First-principles data

With r²SCAN, we obtain for HoNi4Zn8 [No. 139] a bulk modulus B0 of 127 GPa. Calculations on ScNiRhSi2 [I-4m2] with r²SCAN yield a volume per atom of 14.5 Å^3/atom. Calculations on a sulfur vacancy in stibnite diantimony trisulfide (Wyckoff 4c, x = 0.2, y = 0.25, z = 0.31) with r2SCAN+rVV10 with HSE06 band edges (remark: further charges may be stable) yield a transition level ε(2+/0) measured from the VBM of 1.16 eV and a transition level ε(2+/0) measured down from the CBM of 0.67 eV. With r²SCAN, we obtain for V2Ir3 [No. 139] a lowest Γ-point phonon frequency excluding acoustic modes (imaginary reported as negative) of 69.42 cm^-1. Experiment gives SrGe2 (P-3m1) a = 4.104, c = 5.165 Å (experimental value quoted from Evers et al.). Calculations on trigonal strontium digermanide with RPBE yield a length of lattice vector a of 4.213 Å and a length of lattice vector c of 5.267 Å. Calculations on germanium ditelluride [No. 43] with r²SCAN yield a lowest Γ-point phonon frequency excluding acoustic modes (imaginary reported as negative) of 14.62 cm^-1. With PBE0, we obtain for Heusler Rh2MnSn [Fm-3m] a ΔHf of -0.85 eV per atom. With r²SCAN, we obtain for Zr5Ir2 [No. 15] a wavelength of the reflectance dip of 400 nm and a minimum reflectance of the dip of 44 %. Calculations on C2H8Cl2MnN4O2 [No. 45] with r2SCAN+rVV10 yield a calculated hydrostatic deformation potential of the lowest direct gap (dE/d ln V) of 2.34 eV, a log-log slope of magnetic moment versus volume of 0.03 and a bulk modulus B of 20.6 GPa. Calculations on BaMg9Ga3 [No. 12] with r²SCAN yield a barium electric field gradient (Vzz) of -3.35 ×10²¹ V/m², a η of the EFG at Ba of 0.06, a size of the Ba NMR quadrupolar coupling CQ of 19.1 MHz and a position of the highest-frequency peak in the barium NQR spectrum of 9.55 MHz. With r²SCAN, we obtain for Fe3Ni4Pt4 [No. 71] a volume per atom of 12.9 Å^3/atom. With HSE06 + spin-orbit coupling, we obtain for BiIn2S4 [No. 74] a thermopower S (undoped, a direction, 300 K) of -1 μV/K, a thermopower S (undoped, a direction, 600 K) of -3 μV/K, a thermopower S (undoped, a direction, 900 K) of -6 μV/K, a Seebeck coefficient Sb of the undoped material at 300 K of -8 μV/K, a Seebeck coefficient Sb of the undoped material at 600 K of -15 μV/K and a Seebeck coefficient Sb of the undoped material at 900 K of -19 μV/K. With r²SCAN, we obtain for V6GaSb [No. 200] a total spin moment M_spin with spin–orbit coupling (SOC) of 1.07 μB per formula unit. With r²SCAN, we obtain for the (010) surface of CaAgF3 [Pnma] (ending in half a plane of AgF over F, from the bulk band edges) a surface electron affinity of 4.03 eV. With r²SCAN, we obtain for La8MgCo2 [C2/m] a magnesium electric field gradient (Vzz) of -1.79 ×10²¹ V/m², a η of the EFG at Mg of 0.70, a size of the Mg NMR quadrupolar coupling CQ of 8.59 MHz, a position of the highest-frequency peak in the magnesium NQR spectrum of 2.39 MHz, a cobalt electric field gradient (Vzz) of -6.20 ×10²¹ V/m² and a η of the EFG at Co of 0.61. Calculations on RhPdSi2 [Pmc21] with r²SCAN yield a rhodium 4d density of states at the Fermi energy per eV per rhodium atom of 0.31, a palladium 4d density of states at the Fermi energy per eV per palladium atom of 0.18 and a silicon 3p density of states at the Fermi energy per eV per silicon atom of 0.18.